Simulation summary

- C20H28N6O6S2 in P-1, no. 2: r²SCAN+rVV10 mean atomic volume 9.4 A^3/atom
- Ta0.75Mo0.25 in Im-3m, no. 229, random solid solution: r2SCAN meta-GGA mean atomic volume 17.4 A^3/atom
- Tl3LiO2 in C2/m, no. 12: vdW-DF-cx mean atomic volume 19.4 A^3/atom
- RhRu2Ni4 in I4/mmm, no. 139: r2SCAN meta-GGA mean atomic volume 11.9 A^3/atom
- AgBa in Cmcm, no. 63: r²SCAN+rVV10 mean atomic volume 35.4 A^3/atom [experimental value: AgBa (Pnma): volume = 35.86 Å³/atom (diffraction)]
- VSe2O6 in P4cc, no. 103: r²SCAN+U mean atomic volume 13.8 A^3/atom
- HfScN in P3m1, no. 156: r2SCAN meta-GGA mean atomic volume 15.7 A^3/atom
- IrSc2O5 in P1, no. 1: r2SCAN meta-GGA mean atomic volume 11.5 A^3/atom
- V3C2 in R-3c, no. 167: DFT (PBEsol) mean atomic volume 10.0 A^3/atom
- Fe11O12 in P-1: r²SCAN+U mean atomic volume 10.3 A^3/atom
- AlGaSc4N6 in Amm2, no. 38: DFT (PBEsol) mean atomic volume 10.5 A^3/atom
- ZnAuAgGeTe4 in I-4, no. 82: r²SCAN0 mean atomic volume 29.9 A^3/atom
- Ga4Cu2Sr3 in C2/m, no. 12: r2SCAN meta-GGA mean atomic volume 23.8 A^3/atom
- ZnMg2S3 in Cc, no. 9: DFT (PBEsol) mean atomic volume 21.4 A^3/atom
- YAgTe2 in R-3m: r²SCAN+rVV10 mean atomic volume 28.9 A^3/atom
- MgBa2F6 in P21/c, no. 14: r2SCAN meta-GGA mean atomic volume 17.0 A^3/atom
- Zn3CdSe4 in P-43m, no. 215: PET-MAD-S 1.6 (machine-learned potential) mean atomic volume 24.2 A^3/atom
- zircon-type scandium orthovanadate in I41/amd, no. 141: HISS mean atomic volume 11.5 A^3/atom [experimental value: volume = 11.72 Å³/atom (diffraction)]
- TcNaRbO4 in I-4, no. 82: r2SCAN meta-GGA mean atomic volume 23.5 A^3/atom
- SnMgSe in P4/nmm, no. 129: r²SCAN+rVV10 mean atomic volume 23.8 A^3/atom
- Cu6Ni5Rh in P2/m, no. 10: SevenNet-l3i5 (machine-learned potential) mean atomic volume 11.6 A^3/atom
- CaKAsO4 in Cmcm, no. 63: r2SCAN meta-GGA mean atomic volume 15.0 A^3/atom
- Ga6NAs5 in P3m1, no. 156: PET-OMat-S (machine-learned potential) mean atomic volume 21.8 A^3/atom
- Pd2Y5As in I4/mcm, no. 140: r2SCAN meta-GGA mean atomic volume 24.6 A^3/atom